Calculations on V2Mo3Cr4 (P-3m1) with DFT (r2SCAN) yield a density of states N(E) averaged over approximately EF ± 0.2 eV of 0.508 states/eV per atom. Calculations on orthorhombic SnCa2Ba (Cmcm) with hybrid DFT (HSE06) yield a V/N of 40.7 Å³/atom. With r2SCAN+U, we obtain for Y2CoPdO6 (P21/c) (at 300 K) an intragranular κ_lat along the a axis (grain size 100 nm) of 3.7 W/m·K, a lattice contribution to the thermal conductivity along b within one grain of size 100 nm of 4.2 W/m·K and a lattice contribution to the thermal conductivity along c within one grain of size 100 nm of 3.6 W/m·K. Calculations on InTaO4 (Cmmm) with DFT (r2SCAN) yield a number of electrons in occupied 2p states per O atom of 4.9 and an O 2p-band center vs. VBM (occupied states) of -2.44 eV. With r2SCAN+U, we obtain for AcCoTcO6 (P312) an absolute value of the nuclear quadrupole coupling constant of oxygen of 2.19 MHz and a highest zero-field quadrupole resonance frequency of the O nuclei of 0.640 MHz. With DFT (r2SCAN), we obtain for TaNi2Pt8 (C2/m) a V/N of 14.8 Å³/atom. Calculations on tetragonal AlMgSr (P4/nmm) with r2SCAN+SOC yield a density of states N(E) averaged over approximately EF ± 0.2 eV of 0.618 states/eV per atom. Calculations on a nickel dopant on a tantalum site in cubic TaCoSr2O6 (Fm-3m) with r2SCAN with HSE06 band edges (remark: further charges may be stable) yield a (2-/-) CTL above the VBM of 1.88 eV, a (2-/-) CTL below the CBM of 2.10 eV, a (3-/2-) CTL above the VBM of 2.17 eV and a (3-/2-) CTL below the CBM of 1.81 eV. With r2SCAN+rVV10 shifted to the HSE06 gap, we obtain for Cs2PbZn2Se4 (C2/m) a n∞ of 2.46, an electronic dielectric constant of 6.06, a refractive index at a wavelength of 589 nm of 2.66, a long-wavelength refractive-index anisotropy of 0.110, a 589 nm birefringence of 0.147 and an absorption threshold for vertical transitions at α = 1 μm⁻¹ of 2.71 eV. With DFT (r2SCAN), we obtain for the (100) triclinic SrGe2O5 surface (P-1) (outermost layer O, subsurface Sr, from the bulk band edges) a CBM depth below vacuum of 4.53 eV. Calculations on rhombohedral Mo2GeCAs (R3m) with DFT (r2SCAN) yield a V/N of 15.8 Å³/atom. With r2SCAN+rVV10, we obtain for orthorhombic BiAg5Te4 (Pmmn) an E_form of -0.09 eV per atom. With DFT (r2SCAN), we obtain for monoclinic Sc4CN (P2/m) a V/N of 17.0 Å³/atom. Calculations on Sr2MnAs2 (Cmc21) with hybrid DFT (HSE06) yield a calculated band gap of 1.67 eV. With DFT (r2SCAN), we obtain for tetragonal Ti2Sc2Ge2N (I4/mmm) an absolute value of the nuclear quadrupole coupling constant of titanium of 60.4 MHz, a highest zero-field quadrupole resonance frequency of the Ti nuclei of 13.0 MHz, a Ge-site Vzz of -2.60 ×10²¹ V/m², a Ge-site field-gradient asymmetry parameter of 0.06, an absolute value of the nuclear quadrupole coupling constant of germanium of 12.3 MHz and a highest zero-field quadrupole resonance frequency of the Ge nuclei of 2.06 MHz. With DFT (r2SCAN), we obtain for tetragonal SrHBr (P4/nmm) a B/G of 1.64, a P-wave velocity VP of 3.92 km s⁻¹, a transverse speed of sound of 2.27 km s⁻¹, a Debye-averaged speed of sound of 2.52 km s⁻¹, a Debye temperature θD of 269 K and a glass limit of κ_lat of 0.60 W/m·K. Calculations on the (211) cubic Co2MnTa surface (Fm-3m) with DFT (r2SCAN) yield a surface energy γ of 3.02 J/m2. With r2SCAN with HSE06 band edges, we obtain for S vacancy in AgZn2InS4 (I-42m) a zero-phonon line for electron capture in charge state +2 of 1.20 eV and a classical CC-diagram barrier to nonradiative electron trapping by a defect of charge +2 of 0.01 eV. Calculations on monoclinic Y5La2 (C2/c) with DFT (r2SCAN) yield a V/N of 35.2 Å³/atom. Calculations on a film of PtCoO2(01-12) on ZnGa2O4(100), fit 2 with r2SCAN+rVV10 with HSE06 band edges (remark: this method failed a lab check: a barrier's change between two metals on one substrate) yield a φBn of 0.286 eV and a φBp of 4.13 eV. Calculations on tetragonal LiPN2 (I-42d) with HSE06+D3 yield an E_form of -1.02 eV per atom. With r2SCAN with spin–orbit coupling, we obtain for monoclinic Bi7Cs3Se12 (Cm) a valence-band spin splitting of 8 meV, a coefficient α of the SOC-induced valence-band spin splitting of 0.34 eV Å, a conduction-electron spin splitting of 10 meV and a SOC-induced spin-splitting parameter α (conduction band) of 0.26 eV Å. Calculations on hexagonal In6Au3Ba2 (P-62m) with DFT (r2SCAN) yield a reflectance trough wavelength of 390 nm and a dip reflectivity R_dip of 54 %. Calculations on the (10-10) trigonal MoTa5 surface (P-3m1) (slab thickness = 4.0 Å) with DFT (r2SCAN) yield a density of states N(E) averaged over approximately EF ± 0.2 eV of 1.387 states/eV per atom. Calculations on tetragonal Pt2RhNi (P4/mmm) with DFT (r2SCAN) yield a 400–700 nm absorption cross section per volume of a sphere in water in the small-particle limit of 11 μm²/μm³ and a 700–1350 nm absorption cross section per volume of a sphere in water in the small-particle limit of 2.7 μm²/μm³. With DFT (r2SCAN), we obtain for tetragonal Ga3ZnBa (I-4m2) a Ba 5d contribution to N(EF) in states per eV per Ba atom of 0.36, a Zn 3d contribution to N(EF) in states per eV per Zn atom of 0.013, a Ga 4s contribution to N(EF) in states per eV per Ga atom of 0.027 and a Ga 4p contribution to N(EF) in states per eV per Ga atom of 0.34. Calculations on rhombohedral V2Ta3TiN6 (R32) with PET-OMat-S (machine-learned potential) yield a lowest zone-center optical phonon frequency (negative if imaginary) of 149.7 1/cm. With HSE06+D3, we obtain for 1T-HfSe2 (P-3m1) (uniaxial [0001] strain of +3%, laterally clamped) a calculated band gap of 1.15 eV. Experimentally, unstrained HfSe2 (1T octahedral layered, P-3m1) has a band gap of 1.13 eV. With DFT (r2SCAN), we obtain for a lead dopant on a gallium site (next to 1 Se and 3 Te) in monoclinic Ga2SeTe2 (Cm) (1/12 substitution) an a of 14.09 Å, a b of 3.996 Å, a lattice parameter c of 5.969 Å, an average distance from the dopant site to its 4 nearest neighbors of 3.016 Å and an atomic volume change ΔΩ/Ω0 of 2.372 %. Calculations on orthorhombic RbO2Cl (Cmcm) (in the CsO2Cl lattice) with DFT (PBEsol) (remark: doubtful: two programs disagree under PBEsol) yield a static εr of 12.8. Calculations on amorphous Al57B29Si14 oxynitride with 36% N with r2SCAN+rVV10 (remark: a learned potential made the glass) yield a density (d) of 2.729 g/cc, a Young's modulus of 138.468 GPa, an average number of nearest neighbors per cation of 3.874, a mean bond length of 1.718 Å and a formation energy of -2.271 eV per atom. Calculations on cubic Al2NiHf3N (Fd-3m) with DFT (r2SCAN) yield a C11 of 345 GPa, a C12 of 89.4 GPa and a C44 of 127 GPa.